Computed values

| formula | symmetry | system | functional | remark | result | measured |
|---|---|---|---|---|---|---|
| NiAs-type NiBi | P63/mmc | - | DFT (r2SCAN) | - | √⟨u_c²⟩ of Ni at 298 K 0.090 angstrom; √⟨u_⊥c²⟩ of Ni at 298 K 0.099 angstrom; √⟨u_c²⟩ of Bi at 298 K 0.087 angstrom; √⟨u_⊥c²⟩ of Bi at 298 K 0.084 angstrom | - |
| NaLiSrSiO4 | I-4 | -2% biaxial strain in the (001) plane | DFT (r2SCAN) | - | cell parameter a 5.241 angstrom; unit-cell edge length c 6.858 angstrom; crystallographic density Dx 3.696 g/cm³; mean nearest-neighbour distance 1.862 angstrom; minimum distance from Si to its nearest neighbors 1.640 angstrom; longest center-to-vertex distance in the Si coordination polyhedron 1.640 angstrom | - |
| melt-quenched amorphous ZnO-In2O3-SnO2-Ga2O3 (molar ratio 39.2:17:30.1:13.7) | - | - | DFT (r2SCAN) | a learned potential made the glass | static dielectric constant ε0 13.821 | - |
| C12H28B10Si2 | C2/m, monoclinic | - | DFT (r2SCAN) | - | non-SOC r2SCAN band gap 4.57 eV | - |
| CaI2 on GaS | - | - | r²SCAN+rVV10 with HSE06 band edges | - | ΔEc (top layer relative to the bottom layer) 1.09 eV | - |
| La2NiGeO6 | C2/m, monoclinic | - | r²SCAN+U | - | size of the Ni NMR quadrupolar coupling CQ 0.615 MHz; max. NQR freq. (Ni) 0.308 MHz; germanium electric field gradient (Vzz) -0.45 ×10²¹ V/m²; ηQ(Ge) 0.01; size of the Ge NMR quadrupolar coupling CQ 2.13 MHz; max. NQR freq. (Ge) 0.354 MHz | - |
| TiWIr6 | P-6m2, hexagonal | - | DFT (r2SCAN) | - | Ti 3d projected DOS at the Fermi level (states/eV per Ti atom) 0.15; W 5d projected DOS at the Fermi level (states/eV per W atom) 0.22; Ir 5d projected DOS at the Fermi level (states/eV per Ir atom) 0.36 | - |
| calcite-type FeBO3 | - | - | DFT (PBEsol) | - | maximum spin magnetic moment on a single atom 3.675 μ_B | ordered moment = 4.7 μB (for Fe, 77 K) |
| K4CuAgAs2 | C2/m, monoclinic | - | r²SCAN+rVV10 | - | vib. free energy (50 K) 20 meV atom⁻¹; vib. free energy (100 K) 14 meV atom⁻¹; vib. free energy (200 K) -14 meV atom⁻¹; vib. free energy (298 K) -53 meV atom⁻¹; vib. free energy (600 K) -216 meV atom⁻¹; vib. free energy (1000 K) -493 meV atom⁻¹ | - |
| C8H8Cl2N4Zn | Ccce, orthorhombic | electrons in the conduction band | r²SCAN + spin-orbit coupling | - | thermoelectric power (TEP) at 600 K with doping of 1e+18 per cubic centimetre -732 μV K⁻¹; thermoelectric power (TEP) at 600 K with doping of 1e+19 per cubic centimetre -534 μV K⁻¹; thermoelectric power (TEP) at 600 K with doping of 1e+20 per cubic centimetre -336 μV K⁻¹; thermoelectric power (TEP) at 600 K with doping of 1e+21 per cubic centimetre -141 μV K⁻¹ | - |
| cubic LaZn(110) on an orthorhombic ScAlO3(001) substrate | - | - | r²SCAN+rVV10 | this method failed a lab check: work of separation | interface separation energy 1.89 J/m^2 | - |
| C15H11N5O | P-1 | - | r²SCAN+rVV10 | - | E_hull 336 meV atom⁻¹; cohesive energy (E_coh) 5.17 eV/atom; crystallographic density Dx 1.51 g/cm³ | - |
| Cu7Ag | Pmmm, orthorhombic | (001) surface plane, outermost layer Cu, subsurface Cu, Cu, Cu, Cu, Cu and Cu and, on the other side, outermost layer Ag, subsurface Cu | DFT (r2SCAN) | - | mean surface energy γ 1.36 J/m^2; azimuthally averaged mean surface stress (tensile > 0) 1.8 N/m | - |
| Na3VOS3 | R3m | - | BSE on r²SCAN | - | O K-edge XLD 3.28 Mb; redshift of the first oxygen K-edge peak from the conduction band onset by the Bethe-Salpeter equation 2.0 eV | - |
| FeInUS3 | Cmcm, orthorhombic | - | DFT (r2SCAN) | - | Fe 3d projected DOS at the Fermi level (states/eV per Fe atom) 1.02; In 5s projected DOS at the Fermi level (states/eV per In atom) 0.004; In 5p projected DOS at the Fermi level (states/eV per In atom) 0.054; U 6d projected DOS at the Fermi level (states/eV per U atom) 0.29; U 5f projected DOS at the Fermi level (states/eV per U atom) 0.88; S 3p projected DOS at the Fermi level (states/eV per S atom) 0.075 | - |
| Y6GaTe3S2 | C2/m, monoclinic | - | r²SCAN+rVV10 | - | interband ε2 averaged over 800–2500 nm 8.9 | - |
| tetragonal LiMnO2 | I4_1/amd, tetragonal | - | hybrid DFT (HSE06) | - | maximum magnitude of the atomic-sphere moment μ(Mn) 3.30 μ_B | LiMnO2 (Pmmn): ordered moment = 3.69 μB (for Mn, 11 K, neutron powder diffraction) |
| Sr3Cu4Ga4 | Immm, orthorhombic | - | DFT (r2SCAN) | - | bare Drude plasma energy 4.24 eV; unscreened plasma energy (minimum over polarisation directions) 2.85 eV; lowest plasmon excitation energy 11.97 eV; localized surface plasmon resonance quality factor −ε1/ε2 at 633 nm 1.0; solar absorptance at zero transmittance 32 %; T_vis of a 10 nm film 40 % | - |
| NbP | P6_3/mmc, hexagonal | - | r²SCAN+rVV10 | - | formation energy per atom -1.07 eV/atom | - |
| BaAl4S7 | Pmn2_1, orthorhombic | Al-on-S antisite (Al_S), site 4b at 0.25 0.17 0.03 | r²SCAN with HSE06 band edges | further charges may be stable | (-/2-) thermodynamic transition level above the valence band edge 3.48 eV; (-/2-) thermodynamic transition level below the conduction band edge 0.67 eV; (2-/3-) thermodynamic transition level above the valence band edge 3.56 eV; (2-/3-) thermodynamic transition level below the conduction band edge 0.59 eV | - |
| Mg(NO3)3 | Cc, monoclinic | - | DFT (r2SCAN) | - | μ_0M_s 0.067 T; spin polarization ratio at the Fermi level -100 % | - |
| Al4GeSiTe2 | Cm, monoclinic | - | r²SCAN+rVV10 | - | crystallographic density Dx 3.70 g/cm³; cohesive energy (E_coh) 3.82 eV/atom | - |
| RuPd4Pt5 | P4/mmm, tetragonal | - | DFT (r2SCAN) | - | resistivity × MFP, worst axis 14.4 ×10⁻¹⁶ Ω m² | - |
| Fe2Ni3Cu | P4/mmm, tetragonal | - | DFT (r2SCAN) | - | bulk modulus B 192 GPa | - |